crystal & symmetry & system & functional & remark & result & expt. \\
\hline
monoclinic Cu₂SnTe₂ & C2/c, monoclinic & - & r²SCAN+rVV10 & - & energy above the convex hull 116 meV/atom; cohesive energy Ec 3.39 eV per atom; density ρ 6.41 g cm⁻³; energy of formation including the spin-orbit interaction -0.032 eV per atom & - \\
monoclinic C₆H₈CuIN₂ & P2₁/c, monoclinic & - & r²SCAN+rVV10 & - & G 8.0 GPa; elastic modulus 21.1 GPa; Poisson's ratio 0.32; density ρ 2.54 g cm⁻³; K 16.6 GPa; universal anisotropic index 5.7 & - \\
rhombohedral CaMgIn₄S₈ & R3m, rhombohedral & - & r²SCAN with spin–orbit coupling & The undoped crystal's own electrons and holes change the coefficient by 10 μV/K or more up to 10¹⁸ per cm³ at 900 K, and the second set's often at heavier doping and lower temperature too. Those values hang on the gap, and on giving electrons and holes the same relaxation time. r2SCAN usually makes a gap too narrow. HSE06 gives these bands a gap of 1.52 eV & S_undoped(600 K) with DOS scattering -864 μV/K; S_undoped(900 K) with DOS scattering -541 μV/K & - \\
tetragonal MgZnSe₂ & I4̄2d, tetragonal & V_Mg & r²SCAN+rVV10 with HSE06 band edges & further charges may be stable & transition level ε(−1/−2) measured from the VBM 1.56 eV; transition level ε(−1/−2) measured down from the CBM 1.50 eV & - \\
trigonal Hf₃ZrN₂ & P3̄m1, trigonal & - & r2SCAN & - & intraband plasma frequency 3.20 eV; √⟨v_F²⟩ 2.92 ×10⁵ m/s; ρ0λ product 15.1 ×10⁻¹⁶ Ω m²; minimum plasma frequency 3.18 eV; Drude plasma energy (maximum over directions) 3.24 eV; product of bulk resistivity and mean free path (ρ0λ) along the optimal axis 14.2 ×10⁻¹⁶ Ω m² & - \\
orthorhombic Ti₃Ir & Immm, orthorhombic & - & r2SCAN & - & Re εr at 633 nm wavelength -0.89; ε2 at 633 nm 29 & - \\
monoclinic InSiS₃ & C2/m, monoclinic & at T = 300 K & r²SCAN+rVV10 & - & median heat-carrier MFP 8.3 nm; median heat-carrier speed 2.4 km/s; κ-weighted median phonon relaxation time 4.0 ps & - \\
tetragonal ScHfAl & I4mm, tetragonal & - & r2SCAN & - & reflectivity at 450 nm 48 %; reflectivity at 550 nm 51 %; reflectivity at 633 nm 60 %; reflectivity at 650 nm 59 % & - \\
monoclinic LaAu₃Ge & Cm, monoclinic & - & r2SCAN & - & Re εr at 633 nm wavelength -8.9; ε2 at 633 nm 15 & - \\
tetragonal ZnCdGeSe₄ & I4̄, tetragonal & - & PET-MAD-S 1.6 (machine-learned potential) & - & atomic volume 26.6 Å³/atom & - \\
hexagonal Hf₃SnC₂ & P6₃/mmc, hexagonal & - & PBEsol & - & atomic volume 15.4 Å³/atom & - \\
monoclinic AgMo₂AsS₃ & Pm, monoclinic & - & r²SCAN+rVV10 & - & heat of formation -0.61 eV per atom & - \\
triclinic MnIn(BO₃)₂ & P1̄, triclinic & - & r²SCAN+U & - & number of 3d electrons per manganese atom in filled states 4.9; occupied Mn 3d band centre relative to the VBM -3.61 eV; number of 5s electrons per indium atom in filled states 0.5; occupied In 5s band centre relative to the VBM -6.24 eV; number of 5p electrons per indium atom in filled states 0.7; occupied In 5p band centre relative to the VBM -4.72 eV & - \\
orthorhombic Mg₃HgS₄ & Pmn2₁, orthorhombic & Co_Mg, Wyck. 2a, frac. coords. 0 0.17 0 & HSE06 & - & transition level ε(+1/0) measured from the VBM 0.20 eV; transition level ε(+1/0) measured down from the CBM 3.02 eV & - \\
hcp zinc metal & P6₃/mmc, hexagonal & - & HSEsol & - & isotropic shear modulus 50.9 GPa; polycrystalline Young's modulus E 125 GPa; isotropic Poisson's ratio 0.229; C11 213 GPa; C12 45.6 GPa; C13 50.4 GPa & shear modulus = 39.4 GPa (polycrystal, 298 K), Young's modulus = 96.5 GPa (hcp), Poisson's ratio = 0.249 (A3), C11 = 161 GPa (hcp), C12 = 36.4 GPa (single crystal, 300 K), C13 = 50.1 GPa (single crystal, 298 K, adiabatic) \\
In0.125Al0.3125Ga0.5625As/Zn0.75Cd0.25Se on Ge(110) & - & - & HSE06 with spin–orbit coupling & this method failed a lab check: barrier for electrons & conduction-band offset (Zn₀.₇₅Cd₀.₂₅Se minus In₀.₁₂₅Al₀.₃₁₂₅Ga₀.₅₆₂₅As) -0.363 eV & - \\
orthorhombic Y₅Co₂Al₂ & Pbam, orthorhombic & - & r2SCAN & - & closest Co–Co contact distance 2.30 angstrom; nearest-neighbour Co–Al distance 2.67 angstrom; nearest-neighbour Y–Co distance 2.79 angstrom & - \\
tetragonal FeRh₂Ir₉ & P4/mmm, tetragonal & - & r2SCAN & - & heat of formation -0.04 eV per atom & - \\
Fm3̄m YSb(100) on a P4₂/mnm MoO₂(001) substrate & - & - & r²SCAN+rVV10 & - & W_sep 1.21 J m⁻²; minimum distance across the interface d_min 2.20 angstrom; contact potential difference Φ(YSb) − Φ(MoO₂) -0.44 eV & - \\
tetragonal LiLaOSe & P4/nmm, tetragonal & - & r2SCAN & - & conduction-band effective mass parallel to the ab plane 0.43 mₑ; effective mass of electrons along the crystallographic c axis 2.1 mₑ & - \\
triclinic C₁₉H₁₇N₃ & P1̄, triclinic & - & r²SCAN+rVV10 & - & atomic volume 9.1 Å³/atom & - \\
LaAlSiS5 & C2/c & - & r²SCAN+rVV10 & - & net spin moment 0.00 μB/atom & - \\
CoBTe3 & P-3 & - & r²SCAN+rVV10 & - & density ρ 6.72 g cm⁻³; signed distance to the hull of all other phases (positive above) 147 meV/atom; cohesive energy Ec 3.73 eV per atom; density of states at the Fermi energy 0.29 per eV per atom & - \\
RbCeCoS3 & Cmcm & - & r²SCAN+rVV10 & - & nearest-neighbour Co–S distance 2.27 angstrom; nearest-neighbour Ce–S distance 2.77 angstrom; nearest-neighbour Rb–S distance 3.31 angstrom & - \\